Simulation summary

compound	space group	system	functional	remark	result	lab value
CsPbCoCl5	C2/c	-	r2SCAN+U+rVV10	-	electron mass parallel to the b-axis 6.0 m0; conduction-band effective mass at 9° from the a axis 12 m0; electron effective mass me* at 9° from the (001) normal 44 m0	-
H-type La2Si2O7	-	-	HSE06 hybrid DFT	-	calculated largest energy gap near the Fermi level 6.862 eV; calculated energy gap between occupied and unoccupied states 6.862 eV	-
monoclinic MgB2C4	C2/c	-	r2SCAN meta-GGA	-	formation energy per atom -0.12 eV atom⁻¹	-
BaGa2Ge2	I4/mmm	(100) surface, 8.9 Å film	WC	doubtful: it includes the strain energy of another functional's geometry	E_surf 0.58 J/m²	-
As(01-12)/monolayer ZrNCl contact	-	-	r2SCAN+rVV10	-	unrelaxed separation energy per unit area 0.272 J/m²; height of the monolayer above the substrate surface 3.41 Å; work function Φ of the contact 4.606 eV; vacuum level change (sheet-covered minus bare surface) 0.149 eV	-
B2 PdAl	-	-	rev-vdW-DF2	-	compression modulus 157 GPa	-
luzonite-type InGa3P4	P-43m	-	r2SCAN meta-GGA	-	mean energy of the longitudinal polar phonons 46 meV	-
orthorhombic Sc11Ru4Sn9	Cmmm	-	r2SCAN meta-GGA	-	calculated band-gap energy 0.00 eV	-
rhombohedral Mn4Co3	R-3	-	r2SCAN meta-GGA	-	shear modulus G 104 GPa; Young modulus 259 GPa	-
monoclinic HfTiCSi	Pm	-	r2SCAN meta-GGA	-	average volume per atom 14.1 Å3/atom	-
film of V3B2(201) on YScO3(001)	-	-	r2SCAN+rVV10	-	minimum distance across the interface d_min 1.98 Å; interface dipole Δ 1.90 eV	-
orthorhombic TaFeGa	Imma	-	r2SCAN meta-GGA	-	μ_Ta 0.03 μ_B; μ_Fe 2.33 μ_B; μ_Ga -0.04 μ_B	-
triclinic Ca4RuN4	P-1	-	r2SCAN meta-GGA	-	stiffness matrix element C11 159 GPa; stiffness matrix element C12 60.8 GPa; stiffness matrix element C13 57.2 GPa; stiffness matrix element C22 213 GPa; stiffness matrix element C23 65.8 GPa; stiffness matrix element C33 163 GPa	-
tetragonal Co4Ni4N	I4/mmm	uniaxial strain ε = +2.4% along [001]	r2SCAN meta-GGA	-	magnetic moment 1.04 μB/atom	-
trigonal LaSiBO5	P3_1	B_{Si} defect	HSE06 hybrid DFT	-	charge-state transition level (+/0) referenced to the VBM 1.27 eV; charge-state transition level (+/0) under the CBM 5.91 eV; charge-state transition level (0/-) referenced to the VBM 1.47 eV; charge-state transition level (0/-) under the CBM 5.70 eV	-
orthorhombic Ta3Ni4Si4	Immm	-	r2SCAN meta-GGA	-	N_5d(EF) of Ta in states/(eV·Ta atom) 1.26; N_3d(EF) of Ni in states/(eV·Ni atom) 0.76; N_3p(EF) of Si in states/(eV·Si atom) 0.18	-
trigonal LaY2NO2	P-3m1	-	DFT (PBEsol)	-	calculated band-gap energy 0.00 eV	-
α-SnS	Pnma	at 300 K	r2SCAN+rVV10	-	lattice contribution to the thermal conductivity 2.5 W/m·K; isotope-pure lattice thermal conductivity (LTC) 2.5 W/m·K; lattice contribution to the thermal conductivity with 100 nm grains 1.9 W/m·K; lattice thermal diffusivity 1.5 mm²/s; CV/V 1.60 MJ/(m³ K); mode-heat-capacity-weighted average anharmonic linewidth as a percentage of frequency 2.2	thermal conductivity 1.23 W/(m K) (polycrystal, 295 K, less the electrons' part, laser flash)
trigonal Mg3CdO4	P3m1	in the unit cell of Mg3ZnO4	HSEsol	-	calculated band-gap energy 2.63 eV	-
orthorhombic Ca4Pd3Au	Pmm2	-	r2SCAN meta-GGA	-	imaginary part of the interband dielectric function at 3 eV 7.1; imaginary part of the interband dielectric function at 5 eV 4.4	-
monoclinic Rh2IrSn4	C2/m	-	r2SCAN meta-GGA	-	electric field gradient Vzz at Rh -3.54 ×10²¹ V/m²; EFG asymmetry parameter η at the Rh site 0.86	-
tetragonal La3WN5	I4/mcm	-	r2SCAN + SOC	The undoped crystal's own electrons and holes change the coefficient by 10 μV/K or more up to 10¹⁸ per cm³ at 900 K, and the second set's often at heavier doping and lower temperature too. Those values hang on the gap, and on giving electrons and holes the same relaxation time. r2SCAN usually makes a gap too narrow. HSE06 gives these bands a gap of 1.57 eV	undoped thermopower S at 600 K with relaxation time inversely proportional to the DOS 218 μV/K; undoped thermopower S at 900 K with relaxation time inversely proportional to the DOS 162 μV/K	-
ZnS	-	interstitial Hf (Hf_{i}) diffusion, zinc-blende, charge state +4	RPA+ on HSE06's orbitals	In r2SCAN a form with the displaced host atom further from the guest, or the host further rearranged, lies up to 0.3 eV below the lowest compact form; this method missed its lab check	3D migration barrier 0.83 eV	-
monoclinic RbAgBiF5	C2/c	-	r2SCAN shifted to the HSE06 gap + SOC	-	long-wavelength limit of the optical refractive index n∞ 1.62; electronic dielectric constant 2.62; 589 nm refractive index 1.65; long-wavelength birefringence 0.038; birefringence at 589 nm 0.042; Abbe no. 29	-
tetragonal YSc2AlN	P4/mmm	-	r2SCAN meta-GGA	-	N_4d(EF) of Y in states/(eV·Y atom) 0.59; N_3d(EF) of Sc in states/(eV·Sc atom) 0.80; N_3p(EF) of Al in states/(eV·Al atom) 0.015; N_2p(EF) of N in states/(eV·N atom) 0.022	-
monoclinic Mg2HgSe3	Cc	Se_{Hg} defect	r2SCAN+rVV10 with HSE06 band edges	further charges may be stable	charge-state transition level (2+/+) referenced to the VBM 0.37 eV; charge-state transition level (2+/+) under the CBM 1.83 eV; charge-state transition level (+/0) referenced to the VBM 0.67 eV; charge-state transition level (+/0) under the CBM 1.53 eV; charge-state transition level (0/2-) referenced to the VBM 1.79 eV; charge-state transition level (0/2-) under the CBM 0.41 eV	-
tetragonal Ga4P2AsSb	I-42m	-	PET-OMAD-S (machine-learned potential)	-	compression modulus 66 GPa	-
triclinic RbCo(SeO4)2	P-1	-	r2SCAN+U	-	me* 6.50 m0	-
orthorhombic K2AgSb	Cmcm	H_{i} defect	r2SCAN+rVV10 with HSE06 band edges	further charges may be stable	charge-state transition level (+/-) referenced to the VBM 0.98 eV; charge-state transition level (+/-) under the CBM 0.72 eV	-
rhombohedral MgHg4SeTe4	R3m	-	GAM	-	average volume per atom 37.3 Å3/atom	-
tetragonal Cu2HgMnS4	I-42m	-	r2SCAN meta-GGA	-	N_3d(EF) of Cu in states/(eV·Cu atom) 0.43; N_5d(EF) of Hg in states/(eV·Hg atom) 0.029; N_3d(EF) of Mn in states/(eV·Mn atom) 0.32; N_3p(EF) of S in states/(eV·S atom) 0.36	-
orthorhombic BiInS3	Pnma	In_{Bi} defect	r2SCAN+rVV10 with HSE06 band edges	further charges may be stable	charge-state transition level (2+/0) referenced to the VBM 0.09 eV; charge-state transition level (2+/0) under the CBM 2.08 eV; charge-state transition level (0/-) referenced to the VBM 2.04 eV; charge-state transition level (0/-) under the CBM 0.14 eV; charge-state transition level (-/2-) referenced to the VBM 2.11 eV; charge-state transition level (-/2-) under the CBM 0.06 eV	-